First-principles data

When a Sn substitutional on Ga (SnGa) in Ga₃Cu₃SiSe₈ (P-4) (site 2g at 0 0.5 0.74) is calculated with r2SCAN with HSE06 band edges, the unpaired electrons (charge +1) is 0.00, the unpaired electrons (charge 0) is 1 and the unpaired electrons (charge -1) is 0.00.

We ran DFT (r2SCAN) on Sn₄In₃Mg₂ (C2/m) and found that its theoretical band gap with spin-orbit coupling is 0.00 eV.

We ran hybrid DFT (HSE06) on Sb on Te's site in Te2SeO7 (Pmn21) and found that its transition level above valence band (+1/-1) is 1.83 eV and its transition level below conduction band (+1/-1) is 2.72 eV.

When a random alloy of SrW0.25Cr0.75O4 (I41/a) is calculated with hybrid DFT (HSE06), the theoretical band gap with spin-orbit coupling is 3.97 eV, the theoretical least direct gap is 4.04 eV and the theoretical gap bowing is 2.37 eV.

We ran DFT (r2SCAN) on InZnCaSr (F-43m) and found that its volume is 29.1 Å³/atom.

We ran hybrid DFT (HSE06) on CdCN2 (R-3m) and found that its volume is 13.3 Å³/atom. When it is measured, the volume is 13.10 Å³/atom (diffraction).

When Al₂BAs₃ (I-4m2) (-1.5% biaxial strain in the (001) plane) is calculated with DFT (PBEsol) (remark: without LO-TO splitting), the highest zone-center phonon is 591 cm-1.

When CrRh5Ir2 (I4/mmm) is calculated with DFT (r2SCAN), the width of hyperbolic range is 0.00 eV and the mean interband ε2 from 800 to 2500 nm is 78.

When Sn₃BF₉ (P2₁/c) is calculated with r2SCAN+rVV10, the field gradient Vzz (B) is -0.28 ×10²¹ V/m², the field gradient's asymmetry (B) is 0.27, the quadrupole coupling size (B) is 0.272 MHz and the highest NQR line (B) is 0.138 MHz.

We ran DFT (r2SCAN) on AlBiSr₂S₅ (Cmc2₁) (at 300 K) and found that its frequency below which heat is carried in 100 nm grains (50%) is 50 cm-1 and its frequency below which heat is carried in 100 nm grains (90%) is 285 cm-1.

When Ba3CaIr2O9 (C2/c) is calculated with hybrid DFT (HSE06), the theoretical least direct gap is 1.06 eV.

When TlAsP₂Se₆ (P2₁) (on the lattice of TlAsP2S6) is calculated with DFT (PBEsol), the theoretical band gap is 0.76 eV.

We ran r2SCAN+U on Al₂CoO₄ (Fd-3m) and found that its theoretical least direct gap is 4.11 eV. Measurements on Al2CoO4 (Fd-3m) find a band gap of 3.9 eV (powder, nanostructure, diffuse reflectance).

We ran r2SCAN shifted to the HSE06 gap on Cu₂Sr₂TeSeF₂ (P4mm) and found that its theoretical onset above band gap is 0.09 eV, its onset of direct absorption at 10 per μm is 3.52 eV, its direct absorption at 589 nm is 0.00 per μm and its efficiency of an ideal solar cell 0.5 μm thick by direct absorption is 13.8 %.

We ran hybrid DFT (HSE06) on SnNaK₂F₈ (P2/m) and found that its theoretical least direct gap is 4.41 eV and its theoretical band gap with spin-orbit coupling is 4.39 eV.

We ran r2SCAN+rVV10 on Bi₂HgCaBa (Cmc2₁) and found that its colour CIELAB (L*) is 76, its colour CIELAB (a*) is 0.00, its colour CIELAB (b*) is 3 and its colour CIELAB (C*) is 3.